compound, space group, system, method, remark, result, lab value
MnGeN2, P3m1, +1% biaxial strain in the (0001) plane, LDA, not the ground state, DOS within ~0.2 eV of EF 0.531 states/eV per atom; average band velocity magnitude at EF 2.354 10⁵ m/s; spin polarisation near the Fermi level -49.89 %; largest single-site spin moment (m_max) 2.096 Bohr magnetons, "unstrained MnGeN2 (phase not stated): ordered moment = 4.8 μB (for Mn, 4.2 K)"
ZrVGe2, #123, -, PBEsol, -, DOS within ~0.2 eV of EF 0.812 states/eV per atom; average band velocity magnitude at EF 2.535 10⁵ m/s; spin polarisation near the Fermi level 28.19 %; shear modulus (VRH average) 33.53 GPa; E_VRH 91.76 GPa; single-crystal elastic constant C11 161.9 GPa, -
BN, #187, -, r2SCAN+D3(BJ), -, DOS within ~0.2 eV of EF 0.200 states/eV per atom; average band velocity magnitude at EF 9.200 10⁵ m/s; energy difference ΔE with respect to the zincblende phase 2721 meV atom⁻¹, -
MgNiP, F-43m, -, PBEsol, -, DOS within ~0.2 eV of EF 0.519 states/eV per atom; average band velocity magnitude at EF 5.626 10⁵ m/s; shear modulus (VRH average) 40.78 GPa; E_VRH 109.6 GPa; single-crystal elastic constant C11 178.6 GPa; single-crystal elastic constant C12 86.36 GPa, -
Pt2Ga3, #164, +0.75% (0001) biaxial strain, PBE, -, DOS within ~0.2 eV of EF 0.225 states/eV per atom, -
LaZn, Pm-3m, -, PBEsol, -, DOS within ~0.2 eV of EF 1.005 states/eV per atom; average band velocity magnitude at EF 4.412 10⁵ m/s; orientationally averaged unscreened plasma frequency 5.095 eV; ⟨ρλ⟩ (orientational average) 10.57 10⁻¹⁶ Ω m², -
In2PAs, #166, -, LDA, -, DOS within ~0.2 eV of EF 0.522 states/eV per atom; average band velocity magnitude at EF 7.361 10⁵ m/s, -
InSb, P4/nmm, -, PBE, -, DOS within ~0.2 eV of EF 0.257 states/eV per atom; average band velocity magnitude at EF 6.364 10⁵ m/s, -
CsCl-type CaCd, -, -, rSCAN, -, DOS within ~0.2 eV of EF 0.598 states/eV per atom; average band velocity magnitude at EF 7.872 10⁵ m/s, -
CsCl-type PdCu, -, +1.5% (110) biaxial strain, PBEsol, doubtful, DOS within ~0.2 eV of EF 0.685 states/eV per atom, -
HfMoN, #156, constrained to the HfMoC lattice, PBE, -, DOS within ~0.2 eV of EF 0.343 states/eV per atom; average band velocity magnitude at EF 5.638 10⁵ m/s, -
ZrTiSe4, #10, +0.75% (100) biaxial strain, PBEsol, -, DOS within ~0.2 eV of EF 0.157 states/eV per atom, -
PtPdSi, #12, "(010) face, 3.9 Å thick film", PBE, -, DOS within ~0.2 eV of EF 0.479 states/eV per atom, -
Y2C, #166, +4.5% biaxial (0001) strain at constant perpendicular cell length, LDA, -, DOS within ~0.2 eV of EF 1.084 states/eV per atom; average band velocity magnitude at EF 1.935 10⁵ m/s; E(ε) − E(0) 53.84 meV atom⁻¹; average in-plane stress (σxx + σyy)/2 (tensile > 0) 7.934 GPa, -
MoTiGe2Si2, #22, -, r2SCAN, -, DOS within ~0.2 eV of EF 0.387 states/eV per atom; shear modulus (VRH average) 110.3 GPa; E_VRH 267.7 GPa; orientationally averaged unscreened plasma frequency 3.227 eV; ⟨ρλ⟩ (orientational average) 20.70 10⁻¹⁶ Ω m²; Poisson's ratio νH in the Hill approximation 0.214, -
PtAgCuIn, Pmmm, -, r2SCAN, -, DOS within ~0.2 eV of EF 0.356 states/eV per atom; average band velocity magnitude at EF 8.154 10⁵ m/s, -
TiRuCN, P3m1, -, PBE, -, DOS within ~0.2 eV of EF 0.468 states/eV per atom; average band velocity magnitude at EF 2.981 10⁵ m/s, -
AgMo3, #123, -, r2SCAN, doubtful, DOS within ~0.2 eV of EF 0.887 states/eV per atom, -
MoW2, #139, constrained to the NbW2 lattice, WC, -, DOS within ~0.2 eV of EF 0.534 states/eV per atom; average band velocity magnitude at EF 7.002 10⁵ m/s, -
hexagonal WN, #187, -, optB88-vdW, -, DOS within ~0.2 eV of EF 0.518 states/eV per atom; average band velocity magnitude at EF 7.023 10⁵ m/s, -
A15 Nb3Sn, Pm-3n, -, PBE, -, DOS within ~0.2 eV of EF 1.449 states/eV per atom, -
TiCd, #129, -, LDA, -, DOS within ~0.2 eV of EF 0.622 states/eV per atom; average band velocity magnitude at EF 3.587 10⁵ m/s, -
TaNbMo2, Fm-3m, -, PBEsol, -, DOS within ~0.2 eV of EF 0.587 states/eV per atom; average band velocity magnitude at EF 8.029 10⁵ m/s; orientationally averaged unscreened plasma frequency 8.257 eV; ⟨ρλ⟩ (orientational average) 6.491 10⁻¹⁶ Ω m², -
9R Li, -, under +2.25% shear between [11-20] and [0001], LDA, -, DOS within ~0.2 eV of EF 0.488 states/eV per atom; average band velocity magnitude at EF 7.610 10⁵ m/s; orientationally averaged unscreened plasma frequency 6.626 eV; ⟨ρλ⟩ (orientational average) 9.216 10⁻¹⁶ Ω m²; E(ε) − E(0) 0.221 meV atom⁻¹; shear stress τ 0.151 GPa, unstrained Li (Im-3m): plasma energy = 6.4 eV (Drude fit to optical data)
MAX-phase Ti2CGe, -, -, vdW-DF-C09, -, DOS within ~0.2 eV of EF 0.394 states/eV per atom, -
B2 RuGa, -, -, PBEsol, -, DOS within ~0.2 eV of EF 0.888 states/eV per atom; average band velocity magnitude at EF 4.823 10⁵ m/s; orientationally averaged unscreened plasma frequency 7.538 eV; ⟨ρλ⟩ (orientational average) 5.700 10⁻¹⁶ Ω m², -
MoAg, #11, -, PBEsol, -, DOS within ~0.2 eV of EF 0.527 states/eV per atom, -
Ta2Si, #140, -, PBEsol, -, DOS within ~0.2 eV of EF 0.557 states/eV per atom; shear modulus (VRH average) 116.0 GPa; E_VRH 297.6 GPa; single-crystal elastic constant C11 355.0 GPa; single-crystal elastic constant C12 179.5 GPa; single-crystal elastic constant C13 158.8 GPa, -
SrPt2, Fd-3m, -, PBEsol, -, DOS within ~0.2 eV of EF 0.682 states/eV per atom; orientationally averaged unscreened plasma frequency 4.563 eV; ⟨ρλ⟩ (orientational average) 11.63 10⁻¹⁶ Ω m², -
Ta2VCN2, P3m1, on the lattice of Ta2NbCN2, PBE, -, DOS within ~0.2 eV of EF 0.544 states/eV per atom, -
α-Mg, -, +1.5% biaxial (0001) strain at constant perpendicular cell length, PBE+D3, -, DOS within ~0.2 eV of EF 0.428 states/eV per atom; average band velocity magnitude at EF 9.215 10⁵ m/s; orientationally averaged unscreened plasma frequency 7.695 eV; intraband plasma energy for polarisation parallel to the basal plane 7.571 eV; c-axis unscreened plasma energy 7.938 eV; ⟨ρλ⟩ (orientational average) 9.562 10⁻¹⁶ Ω m², -
CsCl-type RuAl, -, -1.5% (111) biaxial strain, PBEsol, -, DOS within ~0.2 eV of EF 0.756 states/eV per atom; average band velocity magnitude at EF 5.782 10⁵ m/s; orientationally averaged unscreened plasma frequency 8.055 eV; intraband plasma energy for polarisation parallel to the basal plane 8.111 eV; c-axis unscreened plasma energy 7.942 eV; ⟨ρλ⟩ (orientational average) 5.411 10⁻¹⁶ Ω m², -